Calculated properties

SrB2F8 (space group No. 164) was studied in HSE06, where its calculated energy band gap equals 10.27 eV.
Within r²SCAN, LiSrCo25Ni15Al4B12 (space group No. 160) is found to have a calculated energy band gap of 0.00 eV.
Within B1WC, C2HgN2Se2 (space group No. 12) (at 2 GPa) is found to have a calculated energy band gap of 2.79 eV.
Within rSCAN, BeAu2Br4 (space group No. 121) is found to have a calculated energy band gap of 1.38 eV.
TaNbWAg3 (space group No. 6) was studied in HSE12, where its calculated energy band gap equals 0.00 eV.
Within HSE06, ordered Hg0.4Zn0.6Se (space group No. 5) is found to have a calculated energy band gap of 1.26 eV.
Within HSE06, C3H9Li2NO7S (space group No. 2) is found to have a calculated energy band gap of 7.20 eV.
Cu2WTe4 (space group P-42c) was studied in HSE06, where its calculated energy band gap equals 0.78 eV.
Nb4VIr5 (space group No. 123) was studied in HSE12, where its calculated energy band gap equals 0.00 eV.
Within HSE06, K2ZrSi3O9·H2O (space group No. 19) is found to have a calculated energy band gap of 6.81 eV.
Within B1WC, AlB3N4 (space group No. 115) (+2.4% biaxial strain in the (001) plane) is found to have a calculated energy band gap of 4.44 eV.
stannite copper cadmium tin sulfide was studied in SCAN0, where its calculated energy band gap equals 2.02 eV. Experiment gives it a band gap of 1.38 eV.
Within WC, Y3Sb2Te (space group No. 164) is found to have a calculated energy band gap of 0.00 eV.
Within HSE06, Rb2SnP2 (space group No. 72) is found to have a calculated energy band gap of 2.08 eV.
Within HSE06, zinc aluminate spinel (space group No. 227) (-1% biaxial strain in the (001) plane) is found to have a calculated energy band gap of 6.05 eV.
Within HSE06, CaFe2O6 (space group No. 162) is found to have a calculated energy band gap of 2.73 eV.
CeCr4Se8 (space group No. 166) was studied in HSE06, where its calculated energy band gap equals 0.00 eV.
Hf6Fe5Zn (space group No. 71) was studied in r²SCAN, where its calculated energy band gap equals 0.00 eV.
GdAuAl4Ge2 (space group No. 166) was studied in HSE06, where its calculated energy band gap equals 0.00 eV.
Within r²SCAN+rVV10, C9H13N3O (space group No. 2) is found to have a calculated energy band gap of 3.36 eV.
Within HSE06, Al2GeS4 (space group Cccm) is found to have a calculated energy band gap of 2.92 eV.
BaSn2Te3 (space group No. 164) (P-3m1 order with 17% unlike pairs) was studied in r²SCAN0, where its calculated energy band gap equals 1.43 eV.
Within HSE06, Cs2ZnSiO4 (space group No. 36) is found to have a calculated energy band gap of 5.18 eV.
Ti2Nb2Ge3 (space group No. 166) was studied in optB86b-vdW, where its calculated energy band gap equals 0.00 eV.